First-principles data

- orthorhombic Ru2NdB2 [Fddd, #70]: r2SCAN mean Nd Bader volume 18.9 Å3, mean Ru Bader volume 17.6 Å3, mean B Bader volume 10.0 Å3
- trigonal Zn6PtCa2 [P-3m1, #164], (10-11) face, Ca-terminated, with Zn beneath: r2SCAN isotropic surface stress f (tensile positive) 0.5 N/m
- triclinic Nb2TaTi4Hf2 [P-1, #2]: r2SCAN calculated band-gap energy 0.00 eV
- tetragonal ZrO2, Cl_O defect: HSE06 (remark: further charges may be stable) 0–0 transition energy for hole capture starting from charge state 0 5.35 eV, relaxation energy for hole capture in charge state 0 1.05 eV, average phonon energy for hole capture in charge state 0 62 meV, lower bound on the Huang–Rhys factor S for hole capture in charge state 0 16.9, classical barrier for nonradiative hole capture in charge state 0 4.43 eV, vertical emission energy for radiative hole capture by the 0 state 4.31 eV
- tetragonal La2BaSe4 [I-42d, #122], T/K = 300: r2SCAN+rVV10 a-axis lattice thermal conductivity of a single 100 nm grain 1.2 W m-1 K-1, phonon thermal conductivity in the b direction inside one 100 nm grain 1.2 W m-1 K-1, c-axis κ_ph within one 100 nm crystallite 1.3 W m-1 K-1
- tetragonal AlGa2CuCa [I-4m2, #119]: r2SCAN zz component of the Ca electric-field-gradient tensor in its principal axis system 0.83 ×10²¹ V/m², asymmetry parameter η of the Ca EFG tensor 0.00, abs(C_Q) for Ca 0.817 MHz, maximum calcium nuclear quadrupole resonance (NQR) frequency 0.175 MHz, zz component of the Cu electric-field-gradient tensor in its principal axis system -0.79 ×10²¹ V/m², asymmetry parameter η of the Cu EFG tensor 0.00
- zinc blende BeO, T/K = 600: r2SCAN lattice thermal conductivity (k_L) 170 W m-1 K-1, lattice contribution to thermal conductivity in the isotopically pure limit 180 W m-1 K-1, κ_lat (grain size 100 nm) 120 W m-1 K-1, thermal diffusivity of the lattice 35 mm²/s, isochoric heat capacity per unit volume 4.96 MJ/(m³ K), anharmonic phonon linewidth as a percentage of phonon frequency (weighted by heat capacity) 0.67
- monoclinic InTlLi2I4 [P2/m, #10]: PBEsol low-frequency dielectric constant 20.9
- tetragonal AlAgSiTe4 [I-4, #82]: r2SCAN mean electronic dielectric constant ε_∞ 8.418, polarization-averaged long-wavelength refractive index 2.901
- orthorhombic HfB2O5 [Fdd2, #43]: r2SCAN calculated E_g^dir 4.36 eV
- Sc2CoSb [P21/m]: r2SCAN ⟨q_Bader⟩(Sc) 1.45 e, ⟨q_Bader⟩(Co) -1.42 e, ⟨q_Bader⟩(Sb) -1.49 e
- cubic Th3P4 [I-43d, #220]: r2SCAN dimensionless Fröhlich coupling strength for electrons 0.267, conduction-band polaron binding energy 9.6 meV, e⁻ polaron eff. mass 0.33 m0, average LO phonon energy 36 meV
- Li2TlBi [Fm-3m]: r2SCAN ρ_calc 7.75 g cm⁻³, E_coh 2.30 eV per atom
- anatase TiO2 [I41/amd, #141], (001) face, O-terminated, with Ti beneath: r2SCAN occupied surface-state energy relative to the VBM 0.37 eV, isotropic surface stress f (tensile positive) 2.7 N/m
- orthorhombic SnAuMgSc [Pmmm, #47], 119Sn Mössbauer spectrum: r2SCAN Sn IS vs. CaSnO3 or SnO2 1.94 mm/s, electric quadrupole splitting at the tin nucleus -1.87 mm/s, zz component of the Sn electric-field-gradient tensor in its principal axis system 20.3 ×10²¹ V/m², asymmetry parameter η of the Sn EFG tensor 0.85
- tetragonal Pt2BaO4 [I41/a, #88]: r2SCAN absorption cross section per unit volume of a small sphere in water from 400 to 700 nm 4.6 μm²/μm³, absorption cross section per unit volume of a small sphere in water from 700 to 1350 nm 30 μm²/μm³
- triclinic C13H12HgN8 [P-1, #2]: r2SCAN+rVV10 n(H 1s) per atom summed over filled states 0.7, normalized first moment of the occupied H 1s projected density of states about the VBM -5.99 eV
- tetragonal SnRh6Ta [P4/mmm, #123]: r2SCAN absorption cross section per unit volume of a small sphere in water from 400 to 700 nm 8.8 μm²/μm³, absorption cross section per unit volume of a small sphere in water from 700 to 1350 nm 3.3 μm²/μm³
- zinc blende AlN: r2SCAN (remark: without LO-TO splitting) highest phonon wavenumber at q = 0 (without LO–TO splitting) 665 cm⁻¹; vs observed: AlN (F-43m): highest zone-centre phonon = 646 cm⁻¹ (film, infrared spectroscopic ellipsometry)
- trigonal Cu2LiRb3F9 [P-3m1, #164]: r2SCAN m_h* (ab plane) 12 m0, hole effective mass along c 34 m0
- W2MoSe6 [P-6m2]: r2SCAN and r2SCAN+rVV10 high-frequency dielectric constant 11.5, ionic contribution to the dielectric constant 0.18, n 3.39, refractive index anisotropy (Δn) 1.434, reflectance R (hν < E_g) 0.297, high-frequency polarizability α_∞ 35.6 Å³ per formula unit
- monoclinic Zn2MgCd3Se5Te [Cm, #8]: r2SCAN V/N 27.3 Å³/atom
- tetragonal PdTb2BaO5 [P4/mbm, #127]: r2SCAN hole Fröhlich parameter α_h 4.56, polaron binding energy E_p (holes) 244 meV, average LO phonon energy 50 meV
- orthorhombic GeF2 [Pnma, #62], (120) face, F-terminated, with Ge beneath, from the bulk band edges: r2SCAN+rVV10 surface ionization energy 7.32 eV